Computed values

Q: What does r2SCAN+rVV10 give for BaLiSb (P63/mmc)?
A: The mass density is 4.66 g/cm^3 and the E_coh per atom is 3.36 eV atom⁻¹.

Q: What does r2SCAN give for YSb2Te (Cmcm)?
A: The ΔHf is -0.8 eV atom⁻¹.

Experiment gives Cu (Fm-3m) a Debye temperature of 315 K (fcc).
Q: What does r2SCAN give for Cu?
A: The elastic-constant Debye temperature TD is 370.7 K.

Task: estimate the PET-OMat-S (machine-learned potential) result for C2TaTiV (R3m) (remark: without LO-TO splitting).
Answer: highest optical phonon frequency at Γ 660 cm⁻¹

Task: estimate the LDA result for Ga4As3Sb (P3m1) (on the lattice of Al4As3Sb).
Answer: density of states N(E) averaged over approximately EF ± 0.2 eV 0.029 states/eV per atom

Q: What does r2SCAN+D4 give for MoSe3 (Amm2)?
A: The maximum local magnetic moment is 0.85 μ_B, the volume magnetization μ0M is 0.00 T and the energy by which FM order is favored over the best competing order is -40 meV per magnetic atom.

Q: What does r2SCAN+rVV10 give for CdRbSb (P63/mmc)?
A: The calculated band gap Eg is 0.5 eV.

In the lab, ClCu3S3Te (R3m) shows a volume of 20.34 Å³/atom (293 K, diffraction).
Q: What does r2SCAN+rVV10 give for ClCu3S3Te (R3m)?
A: The mean atomic volume is 20 Å³/atom.

Task: estimate the PBEsol result for ordered Ge0.25Si0.75 (P3m1).
Answer: elastic-constant Debye temperature TD 519.4 K

Task: estimate the r2SCAN result for Cl4NbORb (C2).
Answer: electron band mass 2.60 m_0

Task: estimate the r2SCAN result for FIO2 (Cc).
Answer: mean atomic volume 17 Å³/atom

Q: What does r2SCAN+rVV10 give for AsCrK2 (Cmcm)?
A: The electron band mass is 1.93 m_0.

Q: What does r2SCAN give for CaO8Re2 (I-4)?
A: The εs is 7.

Task: estimate the PBEsol result for Zn4Te3O (P-43m).
Answer: mean atomic volume 23 Å³/atom

Task: estimate the r2SCAN+rVV10 result for Y2ThGeSe3 (Cc).
Answer: modulus of elasticity in shear 43 GPa and Young's modulus E 108 GPa

Experiment gives Sn (I41/amd) a volume of 27.05 Å³/atom (diffraction).
Q: What does r2SCAN give for hexagonal close-packed Sn?
A: The mean atomic volume is 27 Å³/atom.

Task: estimate the PBEsol result for Al5Fe4Nb (C2/m) (remark: the magnetic order is undecided).
Answer: net magnetic moment μ 0.0 μB per atom

Q: What does r2SCAN give for Br3La3Zn (Pm-3m)?
A: The mean atomic volume is 33 Å³/atom.

Q: What does r2SCAN+rVV10 give for CCl2NbTa (R3m)?
A: The mass density is 7.52 g/cm^3, the formation energy with respect to competing phases is 136 meV per atom, the E_coh per atom is 6.20 eV atom⁻¹ and the D(EF) is 0.29 per eV per atom.

Q: What does PBE give for HfO8P2Sn (C2) (treated as non-magnetic)?
A: The mass density is 4.10 g/cm^3 and the E_coh per atom is 5.89 eV atom⁻¹.

Q: What does r2SCAN give for K2ZnF4 (I4/mmm)?
A: The ΔHf is -2.9 eV atom⁻¹.

Task: estimate the LDA result for WTaTe4 (P-6m2).
Answer: density of states N(E) averaged over approximately EF ± 0.4 eV 0.448 states/eV per atom

Task: estimate the PBEsol result for AlMoC2 (P-6m2) (on the lattice of AlNbC2).
Answer: density of states N(E) averaged over approximately EF ± 0.2 eV 0.261 states/eV per atom, Fermi velocity averaged over the Fermi surface 7.109 10⁵ m/s, isotropically averaged Drude plasma energy 5.469 eV, bare in-plane plasma frequency ωp,ab 4.873 eV, c-axis unscreened plasma energy 6.498 eV and orientationally averaged ρλ figure of merit 12.49 10⁻¹⁶ Ω m²

Q: What does r2SCAN give for CaF6Np (P-6m2)?
A: The mass density is 6.59 g/cm^3, the formation energy with respect to competing phases is 121 meV per atom and the E_coh per atom is 5.46 eV atom⁻¹.